Calculations on NaScAg2Cl6 (R3) (+1.5% biaxial strain in the (0001) plane) with DFT (r2SCAN) yield a volume per atom of 24.2 Å³ per atom.
With PBEsol+D3(BJ), we obtain for hexagonal close-packed argon (at 2 GPa) a volume per atom of 27.6 Å³ per atom.
With HSE06+D3(BJ), we obtain for ordered In0.5Ga0.5Se0.5S0.25Te0.25 (Cm, monoclinic) a volume per atom of 26.4 Å³ per atom.
With DFT (r2SCAN), we obtain for AgMg2PuO6 (R3, rhombohedral) a volume per atom of 12.2 Å³ per atom.
With r2SCAN+rVV10, we obtain for KNdTe2 (R-3m, rhombohedral) a volume per atom of 36.9 Å³ per atom. Experiment gives it a volume of 36.97 Å³/atom (diffraction).
With DFT-PBEsol, we obtain for Ga3NP2 (I-4m2, tetragonal) (-2% uniaxial strain along [001]) a volume per atom of 16.7 Å³ per atom.
Calculations on AgIn5 (P4/mmm) with DFT-PBEsol yield a volume per atom of 23.7 Å³ per atom.
With DFT (r2SCAN), we obtain for Cd2Zn4SeTe5 (P3m1) a volume per atom of 29.5 Å³ per atom.
Calculations on Ti3IrGa2 (P4/mmm, tetragonal) with DFT (r2SCAN) yield a volume per atom of 15.4 Å³ per atom.
With SOGGA11, we obtain for BaMgPtGe2 (I-4m2, tetragonal) a volume per atom of 22.7 Å³ per atom.
With rVV10, we obtain for PbTiS2Se2 (P3m1, trigonal) a volume per atom of 23.9 Å³ per atom.
Calculations on La2Gd4O9 (C2/m, monoclinic) with DFT (r2SCAN) yield a volume per atom of 14.9 Å³ per atom.
Calculations on La4Bi2N (I4/mmm, tetragonal) with r2SCAN+rVV10 yield a volume per atom of 30.1 Å³ per atom.
With DFT (r2SCAN), we obtain for CdAlSbS (R3m, rhombohedral) a volume per atom of 27.3 Å³ per atom.
Calculations on Fe6SbSi (P4/mmm, tetragonal) with DFT (r2SCAN) (remark: doubtful: it relaxed to a cell whose proportions differ from the given one's by over 8%) yield a volume per atom of 12.5 Å³ per atom.
With DFT (r2SCAN), we obtain for a random substitutional alloy of Cu2Hg0.75Co0.25SnS4 (I-42m, tetragonal) a volume per atom of 20.8 Å³ per atom.
Calculations on Zr3Ti6CN2 (C2/m, monoclinic) with hybrid DFT (HSE06) yield a volume per atom of 15.2 Å³ per atom.
With hybrid DFT (HSE06), we obtain for TiNbTa8Mo2 (P-1, triclinic) a volume per atom of 17.5 Å³ per atom.
With MACE-MPA-0 (machine-learned potential), we obtain for lead monotelluride (PbTe) (P63/mmc, hexagonal) (+1% uniaxial strain along [0001]) a volume per atom of 35.9 Å³ per atom. As measured, unstrained PbTe (Fm-3m) has a volume of 33.73 Å³/atom (diffraction).
Calculations on Ta6Nb3Hg3N4 (P-31m, trigonal) with DFT-PBEsol yield a volume per atom of 14.8 Å³ per atom.
With HSE06+D3(BJ), we obtain for HfPtS3Se (P3m1) a volume per atom of 20.1 Å³ per atom.
With r2SCAN+SOC, we obtain for TaCu (Pnma, orthorhombic) a volume per atom of 14.9 Å³ per atom.
Calculations on Sc2Ni2Cu (Immm, orthorhombic) with r2SCAN+rVV10 yield a volume per atom of 15.1 Å³ per atom.
With optB86b-vdW, we obtain for NaAgCdSnO4 (I-4, tetragonal) a volume per atom of 16.3 Å³ per atom.
Calculations on TaW6 (R-3m, rhombohedral) with r2SCAN+D4 yield a volume per atom of 16.1 Å³ per atom.
With DFT-PBEsol, we obtain for Ni2Pd11InTe4 (P4/mmm, tetragonal) a volume per atom of 17.6 Å³ per atom.
Calculations on K2AuCuTe2 (C2/m) with PET-OMat-S (machine-learned potential) yield a volume per atom of 37.3 Å³ per atom.
With DFT (r2SCAN), we obtain for La2Pd4GaSn (P-3m1) a volume per atom of 21.4 Å³ per atom.
Calculations on CrB-type scandium monosilicide (Cmcm, orthorhombic) with DFT-PBEsol yield a volume per atom of 17.6 Å³ per atom.
With DFT-PBEsol, we obtain for NbW (Fd-3m) (-1% uniaxial strain along [001]) a volume per atom of 16.4 Å³ per atom.
Calculations on C6Br3F3 (C2/c, monoclinic) with rev-vdW-DF2 yield a volume per atom of 17.1 Å³ per atom.
Calculations on Pt2Pd5 (C2/m, monoclinic) (-2% biaxial strain in the (001) plane) with EAM (force field) yield a volume per atom of 14.5 Å³ per atom.